Computed values

Q: What does r²SCAN give for Ta3GaN6 (P1)?
A: The formation energy is -1.08 eV atom⁻¹.

Q: What does vdW-DF3-opt1 give for Zn2PbBeS4 (I-42m)?
A: The formation energy is -0.79 eV atom⁻¹.

Task: estimate the r2SCAN+rVV10 result for Hf2PNSe (P-3m1).
Answer: formation energy -1.61 eV atom⁻¹

Task: estimate the r2SCAN+U result for Pb2CoTeO6 (P-1).
Answer: formation energy -1.31 eV atom⁻¹

Q: What does r²SCAN give for RuZr3O (Pnma) (no spin)?
A: The formation energy is -1.43 eV atom⁻¹.

Q: What does r²SCAN give for Pt5HfMg4 (P4/mmm)?
A: The formation energy is -0.93 eV atom⁻¹.

Q: What does r²SCAN give for MoTi3C4 (R-3m)?
A: The formation energy is -0.75 eV atom⁻¹.

Q: What does r2SCAN+rVV10 give for ZnMgTe2 (Pna2_1)?
A: The formation energy is -0.76 eV atom⁻¹.

Task: estimate the HSE06 result for Ta2Zr2In2AlGa (P4mm) (2 + 2 superlattice).
Answer: formation energy -0.27 eV atom⁻¹

Task: estimate the r²SCAN result for Ta17CrN9 (Cm).
Answer: formation energy -0.95 eV atom⁻¹

Q: What does r²SCAN give for PdNa3O4 (P2/c)?
A: The formation energy is -1.17 eV atom⁻¹.

Q: What does WC give for In2TaNbO8 (P2) (remark: doubtful: it includes the strain energy of another functional's geometry)?
A: The formation energy is -2.38 eV atom⁻¹.

Q: What does r2SCAN+rVV10 give for SrRbCs2Br5 (Immm)?
A: The formation energy is -2.09 eV atom⁻¹.

Task: estimate the r²SCAN result for CuPd4Nb (C2/m).
Answer: formation energy -0.31 eV atom⁻¹

Task: estimate the r²SCAN result for BeMg3N2O (P4/mmm).
Answer: formation energy -1.49 eV atom⁻¹

Task: estimate the r2SCAN+U+rVV10 result for NiGd2O4 (I4/mmm).
Answer: formation energy -2.94 eV atom⁻¹

Task: estimate the r2SCAN+D3(BJ) result for Mo3TaS2Se4Te2 (P3m1) (remark: doubtful: it includes the strain energy of another functional's geometry).
Answer: formation energy -0.68 eV atom⁻¹

Task: estimate the rMS-RPBEl result for NiIrMo2 (P4/mmm).
Answer: formation energy -0.16 eV atom⁻¹

Task: estimate the PET-OMat-S (machine-learned potential) result for Zn2Lu3Y3N2 (R-3m).
Answer: formation energy -0.86 eV atom⁻¹

Q: What does r²SCAN give for Sc4AlN5 (Immm)?
A: The formation energy is -1.99 eV atom⁻¹.

Q: What does MS-PBEl give for FeCuRbTe2 (I-4m2) (remark: not the ground state; doubtful: it includes the strain energy of another functional's geometry)?
A: The formation energy is -0.38 eV atom⁻¹.

Task: estimate the r²SCAN result for PdMg4La (Cmcm).
Answer: formation energy -0.34 eV atom⁻¹

Experimentally, TeO2 (P41212) has a formation enthalpy of -322.7 kJ/mol.
Task: estimate the GGA-PBEsol result for α-TeO2 (P4_12_12).
Answer: formation energy -1.06 eV atom⁻¹

Task: estimate the r²SCAN result for RuCaSrBaO6 (F-43m) (remark: not the ground state).
Answer: formation energy -2.40 eV atom⁻¹